Simulation summary

I4 Li1 U1 [No. 12] by r2SCAN+rVV10 -> electron affinity of the monolayer 3.74 eV, vertical distance between the top and bottom atoms of a layer 3.70 angstrom, center-to-center distance between adjacent layers in the bulk 7.01 angstrom, shortest interatomic distance between layers 4.25 angstrom
Sr2Y2O5 [C2/m], on the lattice of Sr2Sc2O5 by MACE-MPA-0 (machine-learned potential) -> lowest zone-center optical phonon frequency (negative if imaginary) -81.40 cm⁻¹
As2 Ni1 O7 Zn1 [No. 14] by r2SCAN+U -> G 44.4 GPa, Young's modulus 118 GPa, transverse contraction ratio 0.33, calculated density 4.82 g/cm3, hydrostatic bulk modulus 109 GPa, universal elastic anisotropy index 0.50
Al5 Rh2 Ti1 [No. 8], -0.8% uniaxial deformation along [001] by r²SCAN -> lattice constant a 18.38 angstrom, lattice constant b 2.961 angstrom, c-axis lattice parameter 4.351 angstrom, calculated density 5.457 g/cm3, ⟨dNN⟩ 2.549 angstrom, shortest Ti–X distance (X in the first shell) 2.672 angstrom
Ce2 O2 Po1 [No. 139] by r²SCAN -> theoretical energy band gap 0.4 eV
Cu1 Ga1 Zr1 [No. 194] by r²SCAN -> ε2 at 0.5 eV excluding the intraband (Drude) term 18, ε2 at 0.75 eV excluding the intraband (Drude) term 12, ε2 at 1 eV excluding the intraband (Drude) term 18, ε2 at 1.25 eV excluding the intraband (Drude) term 16, ε2 at 1.5 eV excluding the intraband (Drude) term 18, ε2 at 2 eV excluding the intraband (Drude) term 13
As2 C2 Cr1 Ti3 [No. 156] by r²SCAN -> orbital-resolved DOS at EF for Ti 3d (eV⁻¹ per Ti atom) 0.65, orbital-resolved DOS at EF for Cr 3d (eV⁻¹ per Cr atom) 0.62, orbital-resolved DOS at EF for C 2p (eV⁻¹ per C atom) 0.088, orbital-resolved DOS at EF for As 4s (eV⁻¹ per As atom) 0.012, orbital-resolved DOS at EF for As 4p (eV⁻¹ per As atom) 0.23
N3 P1 Ti4 [No. 194] by r²SCAN -> Drude plasma frequency 2.98 eV, RMS Fermi velocity 3.57 ×10⁵ m/s, figure of merit ρ0λ 21.1 ×10⁻¹⁶ Ω m², minimum plasma frequency 2.89 eV, maximum plasma energy ħω_p 3.17 eV, electrical resistivity times electron mean free path (ρ·λ) for transport along the best axis 19.4 ×10⁻¹⁶ Ω m²
Co3 Mg1 Ni1 O8 [No. 166] by r2SCAN+U -> hole effective mass mh* in the (001) plane 1.3 m_e, c-axis hole mass mh,c 14 m_e
F12 Pd4 Sr1 [No. 204] by r²SCAN (remark: With all its spins parallel, the crystal lies 60 meV per spin above this order in r2SCAN, which is far more than in the model. So its spins don't follow the model, and none of these values can be relied on) -> Curie–Weiss θ -74 K
Fe1 Zn5 [No. 65] by r²SCAN -> formation energy per atom 0.0 eV atom⁻¹
BaPd2Si2 [P4/mmm], (110) surface by r²SCAN -> workfunction 3.1 eV
β-Ga2O3 [C2/m], C on O's site next to Cl on O's site by r²SCAN (remark: C_O–Cl_O(+5) may not be converged; the host may rearrange around C_O–Cl_O(+5)) -> metastable transition level ε(5+/4+) measured from the VBM 1.03 eV
NaAsS2 [P21/c], on the r2SCAN structure by QSGW with the vertex -> theoretical smallest valence-to-conduction band separation at the same k-point 2.70 eV [lab value: band gap = 2.23 eV]
Ga1 Pt2 Si1 Y1 [No. 129] by r²SCAN -> orbital-resolved DOS at EF for Y 4d (eV⁻¹ per Y atom) 0.66, orbital-resolved DOS at EF for Pt 5d (eV⁻¹ per Pt atom) 0.36, orbital-resolved DOS at EF for Ga 4s (eV⁻¹ per Ga atom) 0.027, orbital-resolved DOS at EF for Ga 4p (eV⁻¹ per Ga atom) 0.31, orbital-resolved DOS at EF for Si 3p (eV⁻¹ per Si atom) 0.39
ilmenite CdTiO3 [No. 148], negative charge carriers (e⁻) by r2SCAN + spin-orbit coupling -> highest power factor normalised by the relaxation time at 300 K 23 ×10¹⁰ W/(m K² s), highest power factor normalised by the relaxation time at 600 K 38 ×10¹⁰ W/(m K² s), highest power factor normalised by the relaxation time at 900 K 42 ×10¹⁰ W/(m K² s)
Cu1 Sc1 Sr1 Te3 (110) surface [No. 63], film thickness 4.0 Å by HSE -> γ_surf 0.5 J/m^2
beta-BaV2(P2O7)2 by r2SCAN+U -> average Bader volume of Ba 25.5 Å3, average Bader volume of V 7.9 Å3, average Bader volume of P 2.8 Å3, average Bader volume of O 15.4 Å3
D03 Fe3Si by PBE+D3 -> Fe spin magnetic moment ms 2.48 Bohr magnetons [lab value: ordered moment = 2.3 μB (DO3, for Fe, B site, neutron diffraction)]
Ba4InSi [P-1] by r²SCAN -> theoretical energy band gap 0.0 eV
Hf1 Se1 Ta1 [No. 129] by r2SCAN+D4 -> energy barrier for interlayer sliding 6.78 meV/Å², interlayer sliding barrier (at the harder gap if there are two) 6.78 meV/Å²
Be13 Sr1 (110) surface [No. 226], terminated by Be over 2 Be by r²SCAN -> change in distance of the outermost Be atoms from the slab midplane on relaxation -0.25 angstrom
Li3GaAl2O6 [C2/m] by r²SCAN -> oxygen 2p occupation number per atom 5.2, O 2p-band center vs. VBM (occupied states) -2.20 eV
K2AgAs3Se6 [P21/c], Ba on K's site, site 4e at 0.28 0.63 0.61, in the growth that favours it most by r2SCAN+rVV10 with HSE06 band edges (remark: further charges may be stable) -> defect formation enthalpy with the Fermi energy at midgap 0.61 eV
C1 Hf5 N4 (100) surface [No. 12], film thickness 4.6 Å by GGA-PBEsol (remark: doubtful) -> density of states within about 0.2 eV of the Fermi energy 0.443 states/eV per atom
Bi1 Lu1 O4 [No. 13] by r2SCAN + spin-orbit coupling (remark: The undoped crystal's own electrons and holes change the coefficient by 10 μV/K or more up to 10¹⁹ per cm³ at 900 K, and the second set's often at heavier doping and lower temperature too. Those values, of which some even have their sign reversed, hang on the gap, and on giving electrons and holes the same relaxation time. r2SCAN usually makes a gap too narrow. HSE06 gives these bands a gap of 2.06 eV) -> S (undoped, highest-σ direction, 600 K) -678 uV/K, S (undoped, highest-σ direction, 900 K) -461 uV/K, intrinsic thermopower along the second most conductive direction at 600 K -546 uV/K, intrinsic thermopower along the second most conductive direction at 900 K -383 uV/K, thermopower S at 600 K (undoped, direction of third-highest electrical conductivity) -671 uV/K, thermopower S at 900 K (undoped, direction of third-highest electrical conductivity) -448 uV/K
InP3 [R-3m], (0001) surface by RPBE -> γ_surf 0.2 J/m^2
Ag1 Au2 Bi2 In1 [No. 115] by SevenNet-0 (machine-learned potential) (remark: without LO-TO splitting) -> highest optical phonon frequency at Γ 107 cm⁻¹
Li16 N8 Nb2 O1 [No. 148] by r²SCAN -> shortest Nb–N distance 1.95 angstrom, shortest Li–O distance 1.96 angstrom, shortest Li–N distance 2.02 angstrom
Ni3 Sb1 Zn2 [No. 164] by r²SCAN -> Sb quadrupolar coupling magnitude 38.4 MHz, highest pure quadrupole resonance frequency of antimony 11.5 MHz
Bi2 O7 Te2 [No. 12], holes by r2SCAN + spin-orbit coupling -> thermopower at 300 K for a doping level of 1e+18 cm⁻³ 656 uV/K, thermopower at 300 K for a doping level of 1e+19 cm⁻³ 458 uV/K, thermopower at 300 K for a doping level of 1e+20 cm⁻³ 261 uV/K, thermopower at 300 K for a doping level of 1e+21 cm⁻³ 79 uV/K
olivine-type Ca2SiS4, point defect Si_S, crystallographic site 8d, x/a = 0.17, y/b = 0.54, z/c = 0.27 by HSE (remark: further charges may be stable) -> transition level ε(4+/2+) measured from the VBM 0.89 eV, transition level ε(4+/2+) measured down from the CBM 3.36 eV, transition level ε(2+/1+) measured from the VBM 1.47 eV, transition level ε(2+/1+) measured down from the CBM 2.78 eV, transition level ε(1+/0) measured from the VBM 1.91 eV, transition level ε(1+/0) measured down from the CBM 2.34 eV